Simulation summary

With r2SCAN, we obtain for Co4In (I4/m) an energy above the convex hull of 179 meV/atom, a cohesive energy (E_coh) of 4.09 eV/atom, a Fermi-level density of states of 0.71 per eV per atom, a bare Sommerfeld coefficient of 8.30 mJ/(mol K²) and a calculated density of 9.15 g/cc.
With r2SCAN, we obtain for BaCuAgAs2 (I-4m2) an energy above the convex hull of 69 meV/atom, a cohesive energy (E_coh) of 3.45 eV/atom, a Fermi-level density of states of 0.32 per eV per atom, a bare Sommerfeld coefficient of 3.75 mJ/(mol K²) and a calculated density of 6.93 g/cc.
With r2SCAN, we obtain for LaRh3B (Pm-3m) an energy above the convex hull of 0.0 meV/atom, a cohesive energy (E_coh) of 6.02 eV/atom, a Fermi-level density of states of 0.57 per eV per atom, a bare Sommerfeld coefficient of 6.75 mJ/(mol K²) and a calculated density of 9.86 g/cc. Experiment gives it a Sommerfeld coefficient of 15 mJ/(mol K²) (at low temperatures, from the heat capacity, on a polycrystal).
With r2SCAN, we obtain for LaMnCoGe2 (I-4m2) an energy above the convex hull of 15 meV/atom, a cohesive energy (E_coh) of 4.51 eV/atom, a Fermi-level density of states of 0.17 per eV per atom, a bare Sommerfeld coefficient of 1.95 mJ/(mol K²) and a calculated density of 7.17 g/cc.